Calculated properties

SBr (Aea2), at 4 GPa / rVV10 / mean atomic volume: 23.8 Å3/atom [measured: SBr (Aea2) at ambient pressure: volume = 30.02 Å³/atom (diffraction)]
orthorhombic FeTiSb (Pnma) / DFT-r2SCAN / mean atomic volume: 17.1 Å3/atom
orthorhombic PtCo3 (Pmmn) / DFT-r2SCAN / mean atomic volume: 12.0 Å3/atom
trigonal SnTlScBr6 (P312) / DFT-r2SCAN / mean atomic volume: 36.4 Å3/atom
hexagonal Co5Ge2 (P63cm) / DFT-r2SCAN / mean atomic volume: 11.7 Å3/atom
LuZnPO (R-3m) / DFT-r2SCAN / mean atomic volume: 15.7 Å3/atom
Hf2NbVGe2 (Immm) / DFT-r2SCAN / mean atomic volume: 17.3 Å3/atom
orthorhombic RhCaSr (Cmce) / DFT-r2SCAN / mean atomic volume: 30.5 Å3/atom
trigonal Pu2ZnBa3O9 (P-3m1) / DFT-r2SCAN / mean atomic volume: 15.3 Å3/atom
monoclinic ferrous tantalate (FeTa2O6) (P2) / r2SCAN+U / mean atomic volume: 11.7 Å3/atom [measured: FeTa2O6 (P42/mnm): volume = 11.58 Å³/atom (diffraction)]
orthorhombic V4O9 (Pnma) / DFT-r2SCAN / mean atomic volume: 11.6 Å3/atom [measured: volume = 11.76 Å³/atom (diffraction)]
monoclinic ordered Ag2In0.5Ga0.5 (C2/m) / DFT-r2SCAN / mean atomic volume: 18.6 Å3/atom
tetragonal indium monophosphide (InP) (P42/mnm) / DFT-HSE06 / mean atomic volume: 27.1 Å3/atom [measured: InP (F-43m): volume = 25.41 Å³/atom (diffraction)]
W3Ti (Fm-3m) / MACE-MPA-0 (machine-learned potential) / mean atomic volume: 16.1 Å3/atom
Cu2TaS4 (P-42m) / r2SCAN+rVV10 / mean atomic volume: 21.3 Å3/atom
rhombohedral Tb6N5 (R-3m), NM calculation / DFT-r2SCAN / mean atomic volume: 16.7 Å3/atom